Ag<sub>2</sub>BaMg<sub>5</sub> in Immm, #71, (103) slab, Ag-terminated, with BaMg<sub>5</sub> beneath by r2SCAN → isotropic surface stress f (tensile positive) 0.2 N/m
As<sub>2</sub>Ca<sub>2</sub>Sr in P-3m1, #164 by PBEsol (remark: without LO-TO splitting) → highest Γ-point phonon frequency 216 1/cm
La2Ni2Ag in Cmmm by r2SCAN → bulk modulus B<sub>0</sub> 64 GPa
ordered Ba<sub>0.5</sub>Sr<sub>0.5</sub>ClF in P4mm, #99 by r2SCAN → electron effective mass m* 0.59 m_e
IrNiSr in Imma, #74 by r2SCAN → size of the spin moment per nickel atom with spin-orbit interaction included 0.28 μB, net spin moment μ<sub>S</sub> from a spin-orbit calculation 0.31 μB per formula unit
GeO<sub>8</sub>Po<sub>3</sub> in Ia-3, #206 by HSE06 → magnetization M 0.00 μ_B/atom
Cl<sub>3</sub>H<sub>6</sub>O<sub>6</sub>Rb<sub>3</sub>Te in R-3c, #167 by r2SCAN shifted to the HSE06 gap → optical absorption edge at 1 μm⁻¹ (direct transitions only) 5.31 eV, calculated absorption onset relative to the band gap 0.06 eV, optical absorption edge at 10 μm⁻¹ (direct transitions only) 5.96 eV, absorption coefficient at 589 nm from direct transitions 0.00 per μm, limiting efficiency of a 0.5-micrometre-thick solar cell based on the direct absorption spectrum 0.0 %
In<sub>2</sub>La<sub>3</sub>Pd<sub>4</sub> in C2/m, #12 by r2SCAN → rigidity modulus 22.8 GPa, modulus of elasticity in tension 62.2 GPa, Poisson ratio 0.37, ρ<sub>calc</sub> 8.29 g/cm^3, bulk modulus B 76.1 GPa, universal anisotropy index A^U 0.45
In<sub>2</sub>Y<sub>3</sub>Zn<sub>9</sub> in Immm, #71 by r2SCAN → Re ε<sub>r</sub> at 633 nm wavelength -6.2, imaginary part of the relative permittivity at 633 nm 19
HgI<sub>3</sub>Mn in P-1, #2 by r2SCAN+U+rVV10 → m* of holes at 11° from the c-axis 1.3 m_e, m* of holes at 9° from the normal to (100) 4.3 m_e, hole effective mass at 11° from the b axis 6.1 m_e
PtSrZn in Pnma, #62, (100) slab, Sr-terminated, with Zn beneath by r2SCAN → γ<sub>surf</sub> 0.87 J/m²
ClErS in Pmmn, #59 by HSE06+D3 (remark: 4f levels left out) → calculated VBM–CBM gap 3.79 eV
CuAgHgSnS4 in I-4 by PET-MAD-S 1.6 (machine-learned potential) (remark: without LO-TO splitting) → highest Γ-point phonon frequency 317 1/cm
Pmc21 ScAlN2(010) [wurtzite (10-10)] on Cmcm CsCuO(100), fit 3 by r2SCAN+rVV10 → interfacial work of separation 1.13 J/m², minimum distance across the interface d<sub>min</sub> 2.09 Å, interface dipole (ID) 0.793 eV
ZnSTe (62.5% Te)/cadmium sulfide interface (substrate: CdS(001)) by HSE06 + SOC → conduction band step from ZnS<sub>0.375</sub>Te<sub>0.625</sub> to CdS -0.940 eV, valence band step from CdS to ZnS<sub>0.375</sub>Te<sub>0.625</sub> 1.179 eV, calculated band gap of ZnS<sub>0.375</sub>Te<sub>0.625</sub> 1.870 eV, calculated band gap of CdS 2.109 eV
perovskite CdO<sub>3</sub>V in Pnma, #62 by r2SCAN+U → energy above hull (E<sub>hull</sub>) 45 meV/atom, ρ<sub>calc</sub> 6.58 g/cm^3
Rh<sub>5</sub>Sb<sub>3</sub>Y<sub>2</sub> in Cmc2<sub>1</sub>, #36 by r2SCAN → electronic density of states N(E<sub>F</sub>) with SO coupling 0.62 per eV per atom
L10 AuCu, under uniaxial strain of +2% in the [100] direction, other dimensions fixed by HSE06 → lowest zone-center optical phonon frequency (negative if imaginary) 122.4 1/cm
spinel Cr<sub>2</sub>HgS<sub>4</sub> by LAK → average volume per atom 20.4 Å³/atom
Ca2ScTaO6 in P21/m by r2SCAN (remark: without LO-TO splitting) → highest Γ-point phonon frequency 828 1/cm
As<sub>2</sub>BiPZr<sub>4</sub> in P-6m2, #187 by r2SCAN → magnitude of C<sub>Q</sub>(As) 14.5 MHz, highest As NQR frequency 7.23 MHz, phosphorus electric field gradient (V<sub>zz</sub>) -0.91 ×10²¹ V/m², EFG asymmetry (P) 0.00
C<sub>6</sub>H<sub>8</sub>Cl<sub>2</sub>N<sub>2</sub>Ni in P2/c, #13 by rVV10 → electron effective mass m* 2.07 m_e
AsPdS in P2<sub>1</sub>3, #198 by r2SCAN → average volume per atom 17.9 Å³/atom; vs experiment: volume 17.56 Å³/atom (diffraction)
CuAl5Te8 in P-42m by r2SCAN+rVV10 → conduction-band density-of-states effective mass 0.47 m_e, electron effective density of states (Nc) at 300 K 8.1e+18 cm⁻³, splitting between the lowest and second-lowest conduction bands 0.12 eV, hole effective mass m<sub>h</sub>* 0.89 m_e, density-of-states mass m<sub>d</sub>* for holes 3.2 m_e, N<sub>V</sub> (300 K) 1.4e+20 cm⁻³
HfTiMnIr in F-43m by r2SCAN → 5d orbital population per Ir atom (occupied states) 7.9, normalized first moment of the occupied Ir 5d projected density of states about E<sub>F</sub> -4.08 eV
CoPd2Al8 in C2/m by r2SCAN → average volume per atom 15.2 Å³/atom
CdCu<sub>2</sub>GeS<sub>2</sub>Te<sub>2</sub> in C2, #5, aluminum substitutional on germanium, at the defect's most favorable μ limit by r2SCAN with HSE06 band edges → formation energy with the Fermi level at midgap 0.77 eV
C<sub>10</sub>H<sub>24</sub>GaN<sub>3</sub> in P-1, #2 by r2SCAN+rVV10 → conduction-band density-of-states effective mass 1.8 m_e, electron effective density of states (Nc) at 300 K 5.8e+19 cm⁻³, splitting between the lowest and second-lowest conduction bands 0.22 eV, hole effective mass m<sub>h</sub>* 16 m_e, density-of-states mass m<sub>d</sub>* for holes 10 m_e, N<sub>V</sub> (300 K) 8.1e+20 cm⁻³
ordered Mg<sub>0.5</sub>Cd<sub>0.5</sub>S in Pna2<sub>1</sub>, #33, (010) slab, thickness t = 8.1 Å by PBEsol → surface EA 3.83 eV
NiPdPt<sub>2</sub> in P4/mmm, #123 by LDA → near-Fermi-level density of states (DOS, window half-width ≈ 0.2 eV) 1.841 states/eV per atom, average Fermi velocity 2.850 10⁵ m/s, largest atomic spin magnetic moment 0.002 μB
MgN<sub>4</sub>Ta<sub>2</sub> in Cmcm, #63, beryllium interstitial by the study of a defect (r2SCAN, against HSE06's band edges) → formation energy of the defect with the Fermi level at mid-gap, under growth conditions that favour it -1.41 eV, interstitial E<sub>f</sub> at E<sub>F</sub> = E<sub>g</sub>/2 (elemental chemical potential) -3.02 eV
MgNb15C8 in Cm, no spin by r2SCAN → bulk modulus B<sub>0</sub> 212 GPa